Calculated properties

We ran hybrid DFT (HSE06) on K1 Nd1 O12 P4 [P2_1] (remark: 4f levels left out) and found that its computed band gap Eg is 7.40 eV.
When famatinite (Cu3SbS4) is calculated with RPA@r2SCAN, the enthalpy of formation is -0.36 eV per atom. Experimentally, it has a formation enthalpy of -248 kJ/mol (powder, 298 K, EMF).
When Ba3Si4 [P42/mnm] is calculated with r2SCAN + spin-orbit coupling (remark: The undoped crystal's own electrons and holes change the coefficient by 10 μV/K or more up to 10¹⁹ per cm³ at 300 K, up to 10²⁰ at 600 K and up to 10²¹ at 900 K, and the second set's often at heavier doping and lower temperature too. Those values, of which some even have their sign reversed, hang on the gap, and on giving electrons and holes the same relaxation time. r2SCAN usually makes a gap too narrow. HSE06 gives these bands a gap of 0.33 eV), the S_undoped(300 K) is -67 μV K⁻¹, the S_undoped(600 K) is -94 μV K⁻¹ and the S_undoped(900 K) is -128 μV K⁻¹.
When Co3 Fe1 Ge1 [R3m] is calculated with DFT (r2SCAN), the enthalpy of formation is -0.09 eV per atom.
When Ag2 Ge1 In2 O6 [C2/m] (evaluated at temperature T = 300 K) is calculated with DFT (r2SCAN), the median mean free path (MFP) of heat-conducting phonons is 49 nm, the median heat-carrier speed is 3.1 km s⁻¹ and the median lifetime of heat-carrying phonons is 17 ps.
We ran DFT (r2SCAN) on BaO3 [Aea2] and found that its piezoelectric d coefficient for hydrostatic loading is 7.0 pC/N, its lowest eigenvalue of the piezoelectric strain tensor d_3jk (field along polar axis 3) is -11.4 pC/N, its max. piezoelectric shear coefficient d_shear is 20.1 pC/N and its highest piezoelectric coupling k² for thickness-shear vibration is 9.7 %.
When Ba1 Bi1 I1 O5 [Cmc2_1] is calculated with hybrid DFT (HSE06), the mean atomic volume is 19.3 Å3/atom.
We ran r2SCAN+rVV10 on a (111) slab of beta-Lu2Si2O7 and found that its specific surface energy is 1.56 J/m2.
When a (112) slab of Ge2 Mn2 Y1 [I4/mmm] is calculated with DFT (r2SCAN), the specific surface energy is 1.25 J/m2.
When Cr4 S8 Sn1 [F-43m] (evaluated at temperature T = 600 K) is calculated with DFT (r2SCAN), the median mean free path (MFP) of heat-conducting phonons is 60 nm, the median heat-carrier speed is 2.8 km s⁻¹ and the median lifetime of heat-carrying phonons is 21 ps.
When crystalline W3VC4 on an a-Al2O3 substrate, interfacial oxygen 2 nm⁻² is calculated with r2SCAN with HSE06 band edges (remark: a learned potential made the glass; doubtful), the Schottky barrier to the valence band is 3.284 eV.
We ran DFT (r2SCAN) on pucherite (BiVO4) and found that its ρ is 6.74 g/cc, its energy relative to competing phases is 8 meV/atom and its cohesive energy (E_coh) is 5.16 eV per atom. Experimentally, it has a density of 6.63 g/cm³ (pucherite, calculated from unit cell, X-ray).
We ran DFT (r2SCAN) on Mg2 Pt5 Zr1 [I4/mmm] and found that its Zr 4d PDOS per atom integrated over occupied states is 2.9, its DOS-weighted average of E − EF over occupied Zr 4d states is -3.53 eV, its Pt 5d PDOS per atom integrated over occupied states is 9.1 and its DOS-weighted average of E − EF over occupied Pt 5d states is -3.36 eV.
We ran DFT (r2SCAN) on La6CoIrSn2 [C2/m] and found that its partial DOS of La 5d states at EF per eV and La atom is 0.67, its partial DOS of La 4f states at EF per eV and La atom is 0.080, its partial DOS of Co 3d states at EF per eV and Co atom is 0.22, its partial DOS of Ir 5d states at EF per eV and Ir atom is 0.11, its partial DOS of Sn 5s states at EF per eV and Sn atom is 0.013 and its partial DOS of Sn 5p states at EF per eV and Sn atom is 0.17.
When AgInZrTe3 [P21/m] is calculated with r2SCAN+rVV10, the closest Ag–Te contact distance is 2.76 Å, the closest Zr–Te contact distance is 2.85 Å and the closest In–Te contact distance is 3.31 Å.
We ran DFT (r2SCAN) on HfAgIn [Cmcm] and found that its unscreened free-carrier plasma energy ħω_p is 3.83 eV, its unscreened plasma energy (minimum over polarisation directions) is 2.66 eV, its lowest plasmon energy is 12.47 eV, its solar absorptance at zero transmittance is 44 %, its luminous transmittance T_lum for a 10 nm thin film is 19 % and its width of the hyperbolic frequency range is 0.00 eV.
We ran r2SCAN+rVV10 on a GaTe(20-1) (C2/m)/Ba3P4(110) (Fdd2) junction and found that its ideal work of separation is 0.31 J/m2, its minimum distance across the interface d_min is 3.52 Å and its interfacial dipole is 0.63 eV.
When interstitial strontium in N4 Sr3 W1 [Pmn2_1] is calculated with hybrid DFT (HSE06) (remark: further charges may be stable), the charge-state transition level (2+/+) referenced to the VBM is 2.34 eV, the charge-state transition level (2+/+) under the CBM is 0.79 eV, the charge-state transition level (+/0) referenced to the VBM is 2.37 eV and the charge-state transition level (+/0) under the CBM is 0.76 eV.
When Y1 Zn4 Zr1 [Pmmm] is calculated with DFT (r2SCAN), the main component Vzz of the EFG tensor at Y is -3.07 ×10²¹ V/m², the (Vxx − Vyy)/Vzz at the Y site is 0.08, the main component Vzz of the EFG tensor at Zr is -9.98 ×10²¹ V/m², the (Vxx − Vyy)/Vzz at the Zr site is 0.01, the size of the Zr NMR quadrupolar coupling CQ is 42.5 MHz and the maximum zirconium nuclear quadrupole resonance (NQR) frequency is 12.7 MHz.
We ran r2SCAN+rVV10 on C7H6N2S2 [P21/c] and found that its closest H–N contact distance is 1.02 Å, its closest C–H contact distance is 1.08 Å, its closest C–N contact distance is 1.36 Å, its C–C nearest-neighbor distance is 1.39 Å and its closest C–S contact distance is 1.66 Å.
When Ge1 Ti1 [Cmcm] is calculated with DFT (r2SCAN), the bulk elastic modulus is 134 GPa.
We ran r2SCAN with HSE06's shift on amorphous Ge22Te63Se15 (remark: a learned potential made the glass; this method failed a lab check: Tauc gap, between like materials) and found that its computed Tauc optical gap is 0.763 eV.
When Al1 Ta2 V3 [P4/mmm] is calculated with PBEsol+DMFT, the maximum long-time d-shell magnetic moment in the paramagnetic phase is 0.315 μB, the max. d-shell μ_inst is 1.945 μB and the quasiparticle mass renormalization is 1.253.
We ran r2SCANh on O5 Sr1 Zr2 [Pnma] and found that its enthalpy of formation is -3.58 eV per atom.